First-principles data

Calculations on Be3Cu in I4/mmm with PBEsol with the coupling to phonons yield a Sommerfeld coefficient γ of 2.09 mJ/(mol K²).

Calculations on Ca in 20 nm of Ga26In10N36 with VASP (PBE+U) yield a level above the valence edge of 0.5207 eV and a log10 of the SRH lifetime of -3.90 s.

With r2SCAN, we obtain for a (10-11) film of dititanium oxide (Ti2O) (thickness of about 11 Å, with substitution of the outermost Ti by Ag) a work function of 4.26 eV.

With PBEsol, we obtain for Mo3B2 in Cmmm a formation energy of -0.42 eV per atom.

Calculations on Al4La3BaGe2 in Amm2 with r2SCAN yield a density of 4.91 g/cm³, a cohesive energy of 4.24 eV/atom and a states at Fermi level of 0.325 per eV per atom.

With r2SCAN, we obtain for wurtzite-stannite copper cadmium germanium sulfide in Pmn21 a volume of 19.8 Å³ per atom. Measurements on Cu2CdGeS4 (Pmn21) find a volume of 19.85 Å³/atom (diffraction).

Calculations on Cr2F7 in Imma with r2SCAN+U yield a largest atomic moment of 2.40 μB, a magnetisation of 0.00 T and a lead of parallel spins over the best other order of -5 meV per magnetic atom.

Calculations on a sheet of InGaSSe in P63mc (2 layers) with LDA (remark: doubtful) yield a surface ionization energy of 5.46 eV.